Calculated properties

r2SCAN+U run on Rb3AgPu2O9 in P-3m1 finished: calculated band gap = 1.27 eV
r2SCANh run on Tm₂Te₄O₁₁ in C2/c (remark: 4f levels left out) finished: calculated band gap = 4.58 eV
HSE06 hybrid DFT run on SnP₁₅ in P1̄ finished: calculated band gap = 0.00 eV
r2SCAN meta-GGA run on thallium lead iodide (TlPbI₃) in Cmcm finished: calculated band gap = 2.52 eV [experimental value: band gap = 2.3 eV]
HSE06 hybrid DFT run on YCrAs₃ in Pmc2₁ finished: calculated band gap = 0.00 eV
vdW-DF-C09 run on Ti₅MoRu₄ in P4/mmm, [001]–[110] shear strain: +4.5% finished: calculated band gap = 0.00 eV
HSE06 hybrid DFT run on Pb₃SeTe₂ in P3̄m1 finished: calculated band gap = 1.06 eV
HSE06 hybrid DFT run on K₂TeCl₄ in I4/mmm finished: calculated band gap = 2.94 eV
HSE06 with spin-orbit coupling run on Bi₄GeTe₇ in P3̄m1, based on the r²SCAN-rVV10 crystal structure finished: calculated band gap = 0.00 eV [experimental value: band gap = 0.17 eV (layered, alternating Bi2Te3 quintuple and GeBi2Te4 septuple layers, PbBi4Te7 type, single crystal, 23 K, ARPES)]
HSE06 hybrid DFT run on ZrFeRhGa in F4̄3m finished: calculated band gap = 0.00 eV
BEEF-vdW run on AgZnInSe3 in Cm, (010) surface, 4.1 Å film finished: calculated band gap = 1.53 eV
r2SCAN meta-GGA run on Ti3Cu4Ge4 in Immm finished: calculated band gap = 0.00 eV